At the r2SCAN+rVV10 level, SiSe<sub>2</sub> [Cmce] shows a volume per atom of 26.2 Å³/atom. In experiments on SiSe2 (Ibam), the volume is 28.28 Å³/atom (diffraction).